Simulation summary

Within r2SCAN+SOC, Sr<sub>2</sub>GeTe<sub>2</sub>S<sub>2</sub> (space group #11) (remark: The undoped crystal's own electrons and holes change the coefficient by 10 μV/K or more up to 10¹⁸ per cm³ at 600 K and up to 10¹⁹ at 900 K, and the second set's often at heavier doping and lower temperature too. Those values hang on the gap, and on giving electrons and holes the same relaxation time. r2SCAN usually makes a gap too narrow. HSE06 gives these bands a gap of 0.99 eV) is found to have a 300 K intrinsic carrier concentration of 7.7e+13 cm⁻³, a 600 K intrinsic carrier concentration of 8.7e+16 cm⁻³ and a 900 K intrinsic carrier concentration of 1.3e+18 cm⁻³.
Sn2CGe (space group P63mc) (-3.6% biaxial strain in the (10-10) plane) was studied in HSEsol, where its calculated band gap equals 0.00 eV.
Ti2GaB (space group P63/mmc) was studied in PBEsol, where its heat of formation equals -0.43 eV/atom.
Within r2SCAN+rVV10 with HSE06 band edges, a vacancy on the selenium sublattice in ordered MgSe<sub>0.75</sub>S<sub>0.25</sub> (space group #31) (crystallographic site 2a located at 0, 0.16, 0.62) (remark: further charges may be stable) is found to have an emission FWHM at 300 K for hole capture in charge state 0 of 0.61 eV.
Ca<sub>6</sub>Ag<sub>5</sub>Bi (space group #71) was studied in r2SCAN, where its width of the hyperbolic region equals 0.00 eV and its average interband contribution to Im(ε) in the 800–2500 nm range equals 27.
RbTl<sub>2</sub>BrF<sub>2</sub> (space group #11) was studied in r2SCAN+rVV10, where its conduction-band effective mass equals 0.79 mₑ.
Holes in potassium tetrachloroplatinate (space group P4/mmm, No. 123) was studied in HSE06+SOC, where its thermopower at 300 K for a doping level of 1e+18 cm⁻³ equals 725 μV K⁻¹, its thermopower at 300 K for a doping level of 1e+19 cm⁻³ equals 527 μV K⁻¹, its thermopower at 300 K for a doping level of 1e+20 cm⁻³ equals 328 μV K⁻¹ and its thermopower at 300 K for a doping level of 1e+21 cm⁻³ equals 126 μV K⁻¹.
Sc2Te3 (space group Fddd) (at 0.5 GPa) was studied in PBEsol, where its cell volume per atom equals 28.2 Å³/atom. When Sc2Te3 (Fddd) at ambient pressure is measured, the volume is 29.41 Å³/atom (298 K, diffraction).
Within r2SCAN, SrAg3Au9 (space group C2/m) is found to have a 4d-projected local density of states at the Fermi level per eV per strontium atom of 0.25, a 4d-projected local density of states at the Fermi level per eV per silver atom of 0.045 and a 5d-projected local density of states at the Fermi level per eV per gold atom of 0.057.
Within r2SCAN, TiGeO4 (space group I-4m2) (-2% biaxial strain in the (001) plane) is found to have a lowest zone-centre optic mode frequency (negative when imaginary) of 200.5 1/cm, a direction-averaged lattice contribution to the thermal conductivity at 300 K of 20.54 W/m-K, a phonon thermal conductivity κ<sub>ph</sub> in the plane normal to c at 300 K of 23.89 W/m-K, a lattice thermal conductivity parallel to c (300 K) of 13.84 W/m-K and a mean κ<sub>lat</sub> of the monoisotopic crystal at T = 300 K of 20.87 W/m-K.
Within rev-vdW-DF2, a sheet of WReO6 (space group Amm2) (1 layer) is found to have a cleaving energy of 0.35 J/m2.
Within HSE06, carbon incorporated on the oxygen sublattice in Bi<sub>10</sub>Mo<sub>3</sub>O<sub>24</sub> (space group #5) (multiplicity 4, Wyckoff letter c, fractional position 0.18, 0.14, 0.84) (remark: further charges may be stable) is found to have a transition level (4+/2+) above E<sub>v</sub> of 2.27 eV, a transition level (4+/2+) below E<sub>c</sub> of 1.55 eV, a transition level (2+/2-) above E<sub>v</sub> of 2.34 eV and a transition level (2+/2-) below E<sub>c</sub> of 1.47 eV.
I4/m Nb5Te4(100) on P63/mmc WSe2(0001) was studied in r2SCAN+rVV10 (remark: this method failed a lab check: work of separation), where its W<sub>sep</sub> equals 0.187 J/m2.
AgAlSe2 (space group P3m1) was studied in r2SCAN, where its electron effective mass in the ab plane equals 0.18 mₑ and its m<sub>e</sub>*[001] equals 0.16 mₑ.
Within r2SCAN, ScAg2Zn (space group I-4m2) is found to have an unscreened Drude plasma energy of 5.23 eV, a smallest eigenvalue of the unscreened plasma frequency tensor of 4.14 eV, a ħω of the lowest plasmon of 11.36 eV, a Q<sub>LSP</sub> (−ε′/ε″) at 633 nm of 0.45, a solar absorptance of an opaque sample of 38 % and a luminous transmittance T<sub>lum</sub> for a 10 nm thin film of 40 %.
Within r2SCAN, BaScCo<sub>4</sub>P<sub>4</sub> (space group #123) is found to have an average interband contribution to Im(ε) in the 800–2500 nm range of 28.
Within r2SCAN, Pd<sub>3</sub>Cu<sub>4</sub>Ag (space group #139) (remark: metallic, and in good metals electrons carry most of the heat) is found to have a B/G ratio of 3.24, a longitudinal acoustic velocity of 4.65 km/s, a v<sub>t</sub> of 2.18 km/s, a v<sub>m</sub> of 2.45 km/s, a Debye temperature θ<sub>D</sub> of 307 K and a minimal lattice thermal conductivity (k<sub>min</sub>) of 0.89 W/m-K.
Within r2SCAN, Pd<sub>2</sub>Au<sub>2</sub>Zn (space group #139) (remark: metallic, and in good metals electrons carry most of the heat) is found to have a κ<sub>e</sub> (Wiedemann–Franz, 300 K) of 230 W/m-K, a B/G ratio of 3.88, a longitudinal acoustic velocity of 3.88 km/s, a v<sub>t</sub> of 1.70 km/s, a v<sub>m</sub> of 1.92 km/s, a Debye temperature θ<sub>D</sub> of 229 K and a minimal lattice thermal conductivity (k<sub>min</sub>) of 0.65 W/m-K.
Within r2SCAN+rVV10, CuPd (110) bonded to lead tungstate (101) is found to have a separation between the metal and substrate slabs of 2.13 Å.
Within r2SCAN+U, lithium iron tin oxide (Li4FeSnO6) (space group C2) (remark: has imaginary modes; without LO-TO splitting) is found to have a highest-frequency Γ mode without LO–TO splitting of 614 1/cm.
KLi<sub>2</sub>YCl<sub>6</sub> (space group #146) was studied in r2SCAN+SOC, where its SOC-induced valence-band spin splitting equals 20 meV, its spin-splitting energy ΔE (CB) equals 17 meV and its spin-splitting strength α in the conduction band equals 0.10 eV Å.
A vacancy on the zinc sublattice in petedunnite (CaZnSi<sub>2</sub>O<sub>6</sub>) was studied in DD-RSH-CAM (remark: further charges may be stable), where its double donor level (2+/+) above E<sub>v</sub> equals 2.18 eV, its double donor level (2+/+) below E<sub>c</sub> equals 6.14 eV, its donor level (+/0) below E<sub>c</sub> equals 5.62 eV, its transition level (0/2-) above E<sub>v</sub> equals 2.93 eV and its transition level (0/2-) below E<sub>c</sub> equals 5.40 eV.
Within r2SCAN+rVV10, a-BC:H (10 at.% B, 75 at.% C and 15 at.% H, density 2.943 g/cm³) (remark: a learned potential made the glass; the glass is under strong stress; this method failed its lab check; its conductivities tend to be low) is found to have a harmonic (Allen-Feldman) thermal conductivity at 600 K of 3.28 W/m-K.
Y2Ni4IrGa3 (space group P-4m2) was studied in r2SCAN, where its ⟨q<sub>Bader</sub>⟩(Y) equals 1.76 e, its ⟨q<sub>Bader</sub>⟩(Ni) equals -0.55 e, its ⟨q<sub>Bader</sub>⟩(Ir) equals -1.07 e and its ⟨q<sub>Bader</sub>⟩(Ga) equals -0.08 e.
Within r2SCAN+U, Ac<sub>2</sub>CdMnO<sub>6</sub> (space group #12) is found to have a cell volume per atom of 13.5 Å³/atom.
Within r2SCAN, TaCoNiRh (space group #47) is found to have a magnitude of e²qQ/h at the Co site of 35.0 MHz, a highest-frequency Co NQR line of 7.18 MHz, a V<sub>zz</sub>(Ni) of 1.71 ×10²¹ V/m², an EFG asymmetry parameter η at the Ni site of 0.47, a magnitude of e²qQ/h at the Ni site of 6.69 MHz and a highest-frequency Ni NQR line of 3.47 MHz.
Within r2SCAN+rVV10, C<sub>19</sub>H<sub>17</sub>BrO<sub>2</sub> (space group #4) is found to have a V<sub>zz</sub>(Br) of 73.7 ×10²¹ V/m², an EFG asymmetry parameter η at the Br site of 0.12, a magnitude of e²qQ/h at the Br site of 550 MHz and a highest-frequency Br NQR line of 276 MHz.
Within HISS, ordered Ti<sub>4</sub>FeZn<sub>0.5</sub>Cd<sub>0.5</sub> (space group #139) (ε_[001] = +0.75%, uniaxial) is found to have a calculated band gap of 0.00 eV.
Cd<sub>2</sub>Zn<sub>4</sub>S<sub>3</sub>Se<sub>3</sub> (space group #156) (+1% (10-10) biaxial strain) was studied in PET-OMAD-S (machine-learned potential), where its E(ε) − E(0) equals 1.469 meV/atom and its ⟨σ<sub>∥</sub>⟩ (tension positive) equals 1.049 GPa.
A (100) slab of Na<sub>2</sub>S<sub>2</sub>O<sub>7</sub> (space group #2) (O termination above NaO) was studied in r2SCAN, where its surface relaxation Δz of the outer O atoms (relative to the slab center, outward positive) equals 0.08 Å.
Within r2SCAN+rVV10 with HSE06 band edges, a rhombohedral lanthanum aluminate (10-14)/cubic Sc<sub>4</sub>C<sub>3</sub> (110) heterostructure, fit 3 is found to have a hole barrier from the film into the substrate of -4.17 eV and an electron barrier from the substrate into the film of 0.108 eV.
CrMn<sub>2</sub>Ir<sub>5</sub> (space group #55) was studied in r2SCAN, where its cell volume per atom equals 13.7 Å³/atom.